crystal, symmetry, system, functional, remark, result, experiment
ScZrRu, Ima2, -, r²SCAN, -, states at the Fermi level per eV per atom of its element (Sc 3d) 0.85; states at the Fermi level per eV per atom of its element (Zr 4d) 1.27; states at the Fermi level per eV per atom of its element (Ru 4d) 0.35, -
ZnBeSe₂, Cm, -, HSE, -, theoretical least direct gap 3.51 eV; theoretical band gap with spin-orbit coupling 3.41 eV, -
tetragonal SrHfO3, I4/mcm, Al on Hf's site, r2SCAN with HSE06 band edges, "further charges may be stable; The perfect crystal gains by a distortion that a defect or a carrier set off in another calculation, so it is probably unstable at 0 K, and these numbers are for the undistorted form", unpaired electrons (charge +1) 0.00; unpaired electrons (charge 0) 1; unpaired electrons (charge -1) 0.00, -
amorphous Si50B21La17Sr12 oxide, -, -, r2SCAN+rVV10, a learned potential made the glass, harmonic heat capacity (100 K) 0.235 J/(g K); harmonic heat capacity (150 K) 0.341 J/(g K); harmonic heat capacity (200 K) 0.426 J/(g K); harmonic heat capacity (250 K) 0.495 J/(g K); harmonic heat capacity (300 K) 0.553 J/(g K); harmonic heat capacity (400 K) 0.640 J/(g K), -
R-3m Bi(0001) on P63/mmc BN(0001), -, -, r2SCAN+rVV10 with HSE06 band edges, this method failed a lab check: a barrier's change between two metals on one substrate, electron barrier 2.70 eV; hole barrier 2.81 eV, -
MgGeAs2, I-42d, -, r2SCAN+rVV10, -, theoretical least direct gap 1.26 eV, -
BaSr₂RhO₆, P2₁/c, -, r²SCAN, -, elastic constant (C46) -6.3 GPa, -
Cs₂Sc₂ZrTe₆, C2/m, -, r2SCAN+rVV10, -, energy above hull 0.0 meV/atom; cohesive energy 4.19 eV/atom; density 4.89 g/cm³; formation energy with spin-orbit coupling -1.370 eV/atom, -
Be₄WO₇, F4̄3m, -, r²SCAN, -, bulk modulus 214 GPa, -
ZrPd₄Sn, Cmmm, -, r²SCAN, -, mean interband ε2 from 800 to 2500 nm 22, -
β-AgMgSb, -, -, GGA-PBEsol, -, theoretical band gap 0.00 eV, AgMgSb (I-4c2): band gap = 0.16 eV (estimate from experiment)
SrGaPO, P6₃mc, -, r²SCAN, -, rms displacement along one axis at 298 K (Sr) 0.093 Å; rms displacement along one axis at 298 K (Ga) 0.085 Å; rms displacement along one axis at 298 K (P) 0.083 Å; rms displacement along one axis at 298 K (O) 0.093 Å, -
Sc₄OsCl₄, C2/c, -, r2SCAN + SOC, -, valence spin splitting 0.00 meV; valence spin splitting coefficient α 0.00 eV Å; conduction spin splitting 0.00 meV; conduction spin splitting coefficient α 0.00 eV Å, -
WTeSe, C2/m, at a temperature of 600 K, r2SCAN+rVV10, -, frequency below which heat is carried (50%) 47 cm-1; frequency below which heat is carried (90%) 102 cm-1, -
ZrCoNi, Imma, -, r²SCAN, -, quadrupole coupling size (Co) 26.0 MHz; highest NQR line (Co) 5.47 MHz; field gradient Vzz (Ni) -3.42 ×10²¹ V/m²; field gradient's asymmetry (Ni) 0.20; quadrupole coupling size (Ni) 13.4 MHz; highest NQR line (Ni) 6.74 MHz, -
Ca₃IrN₃, Cmcm, -, r²SCAN, -, mean Bader basin volume (Ca) 12.6 Å³; mean Bader basin volume (Ir) 23.8 Å³; mean Bader basin volume (N) 15.7 Å³, -